First-principles data

Formula, Symmetry, Case, observed, Functional, Theoretical electronic band gap [eV]
Mg5Ga3Sn, "Amm2, no. 38", -, -, r²SCAN, 0.00
IrTe, "P63/mmc, no. 194", -, -, r2SCAN+rVV10, 0.00
PbFCl-type CaFCl, -, -, -, GGA-PBEsol, 5.52
cubic perovskite calcium titanium oxide, -, at a pressure of 6 GPa, CaTiO3 (Pnma) at ambient pressure: band gap 3.49 eV, LAK, 2.58
rocksalt rubidium chloride, -, at a pressure of 1 GPa, RbCl (Fm-3m) at ambient pressure: band gap 8.3 eV, PBE+D3(BJ), 5.06
MgRh2O4, P2/m, -, -, GW (G0W0 from r2SCAN), 2.02
rutile germania, -, -, "band gap 4.68 eV (rutile, 10 K, optical absorption)", HSE06@PBE, 3.32
Hf3Zr2S5Te5, "P3m1, no. 156", +1% (0001) biaxial strain, -, DFT-LDA, 0.00
KAgPd2F6, "Pmn21, no. 31", -, -, r²SCAN, 1.99
B2NP, "P-4m2, no. 115", under uniaxial strain of +3% in the [001] direction, -, B3LYP, 2.35
Sr3Cu2Si4, "P-62m, no. 189", -, -, r2SCAN+rVV10, 0.00
BaMg(CO3)2, R-3, -, -, DD-r2SCANH with spin-orbit coupling, 8.55
TiRu3Al2, "P-3m1, no. 164", -, -, GGA-PBEsol, 0.00
nickel diphosphide, "I4/mmm, no. 139", -, "NiP2 (C2/c): optical gap 0.73 eV (300 K, direct)", HSE, 0.67
Ba2CdSe3, "Pnma, no. 62", -, -, DD-RSH-CAM with spin-orbit coupling, 3.04
Li3NiMn2F12, I41md, -, -, HSE, 2.74